As measured, BaSO4 (Pnma) has a volume of 14.45 Å³/atom (diffraction). barite (barium sulfate) was studied in r²SCAN, where its volume per atom equals 14.5 Å³/atom.
Within r2SCAN+rVV10 shifted to the HSE06 gap, CsNaPdBi2 (space group Cmcm) is found to have a refractive index n along [100] at λ = 589 nm of 3.49, a refractive index at 589 nm for light polarized along b of 2.09 and a c-axis refractive index at 589 nm of 3.34.
Within r²SCAN, Y2RuAuAl4 (space group Amm2) is found to have a Fermi-level DOS projected onto Y 4d orbitals (per eV per Y atom) of 0.77, a Fermi-level DOS projected onto Ru 4d orbitals (per eV per Ru atom) of 0.68, a Fermi-level DOS projected onto Au 5d orbitals (per eV per Au atom) of 0.083 and a Fermi-level DOS projected onto Al 3p orbitals (per eV per Al atom) of 0.38.
Within GGA-PBEsol, the (110) surface of Hf5VRu4 (space group P4/mmm) (6.8 Å film) (remark: doubtful) is found to have a magnetic moment of 0.12 μB/atom.
Within r2SCAN+rVV10, melt-quenched amorphous TiO2–Ta2O5–Lu2O3 (83.7 mol% TiO2, 12.2 mol% Ta2O5, 4.1 mol% Lu2O3) (remark: a learned potential made the glass) is found to have a density of 5.30 g/cm³.
Within r2SCAN+rVV10, C10H7N5O2 (space group Cc) is found to have a band-gap shift per unit pressure of -126 meV/GPa, a calculated slope of E_g versus the natural logarithm of volume of 1.58 eV, a calculated derivative of the smallest direct gap with respect to ln V of 1.66 eV and a bulk modulus B of 12.6 GPa.
The (100) surface of CaRhSn2 (space group Cmcm) (terminated by CaRhSn2 over CaRhSn2) was studied in r²SCAN, where its direction-averaged surface stress (tensile positive) equals 1.6 N/m.
Within r²SCAN, calcium titanate-type magnesium aluminate (at 600 K) is found to have a phonon frequency below which 50% of the heat is carried of 171 1/cm and a phonon frequency below which 90% of the heat is carried of 491 1/cm.
The point defect Cr_Y in YAuS2 (space group R-3m) was studied in DD-RSH-CAM, where its (0/1-) level relative to the valence band maximum equals 1.91 eV.
CuNiO2 (space group C2/m) (+0.5% biaxial strain in the (001) plane) was studied in r²SCAN (remark: doubtful), where its lowest zone-centre optic mode frequency (negative when imaginary) equals 147.0 1/cm.
Within r²SCAN, La2Au5Zn3 (space group Ibam) is found to have a Fermi-level DOS projected onto La 5d orbitals (per eV per La atom) of 0.99, a Fermi-level DOS projected onto La 4f orbitals (per eV per La atom) of 0.12, a Fermi-level DOS projected onto Au 5d orbitals (per eV per Au atom) of 0.063 and a Fermi-level DOS projected onto Zn 3d orbitals (per eV per Zn atom) of 0.008.
Ta3NbW (space group C2/m) was studied in r²SCAN, where its Fermi-level density of states equals 1.07 per eV per atom.
Within r2SCAN+rVV10, Tl3Bi2Cl6F3 (space group P321) is found to have an electric field gradient (EFG) V_zz at bismuth nuclei of -11.6 ×10²¹ V/m², a Bi quadrupolar asymmetry parameter η_Q of 0.00, a Bi quadrupolar coupling constant C_Q (absolute value) of 119 MHz, a highest Bi NQR frequency of 19.8 MHz, an electric field gradient (EFG) V_zz at chlorine nuclei of 8.52 ×10²¹ V/m² and a Cl quadrupolar asymmetry parameter η_Q of 0.31.
The point defect v_Ge (q = 0) in HfFe4Ge2 (space group P42/mnm) (28-atom cell, from the pure elements) was studied in GGA-PBEsol, where its formation enthalpy equals 2.84 eV.
Within r²SCAN, Ba3SrMo4O16 (space group P1) (remark: signs depend on the cell's orientation) is found to have a SHG coefficient d33 of -0.20 pm/V, a SHG coefficient d16 of 0.17 pm/V, a SHG coefficient d32 of 0.10 pm/V, a SHG coefficient d22 of -0.08 pm/V, a SHG coefficient d13 of 0.07 pm/V and a SHG coefficient d23 of -0.07 pm/V.
YFeSb2 (space group P4/nmm) was studied in r2SCAN+SOC, where its spin-only magnetisation equals 0.39 T.